With r2SCAN+rVV10, we obtain for Pd4PtAlI2 (I4/mmm) a mean atomic volume of 20 Å3/atom.

With GGA-PBEsol, we obtain for strontium iodide (SrI2) (Fm-3m, no. 225) a mean atomic volume of 41 Å3/atom. When SrI2 (Pbca) is measured, the volume is 41.18 Å³/atom (diffraction).

Calculations on AlGa3P4 (P-43m, no. 215) with GFN1-xTB (tight binding) yield a mean atomic volume of 22 Å3/atom.

Calculations on B2 RhSc with r²SCAN yield a mean atomic volume of 17 Å3/atom. As measured, it has a volume of 16.45 Å³/atom (diffraction).

Calculations on B2CrO6Y (R-3, no. 148) with GGA-PBE yield a mean atomic volume of 10 Å3/atom.

Calculations on lithium cadmium vanadate (LiCdVO4) (I-4, no. 82) with r²SCAN yield a mean atomic volume of 14 Å3/atom.

With r2SCAN+rVV10, we obtain for cesium hexachlorocerate(IV) (Cs2CeCl6) (P-3m1, no. 164) a mean atomic volume of 32 Å3/atom. In the lab, it shows a volume of 32.48 Å³/atom (diffraction).

With r²SCAN, we obtain for Pt2Al3 (P-3m1) a mean atomic volume of 16 Å3/atom.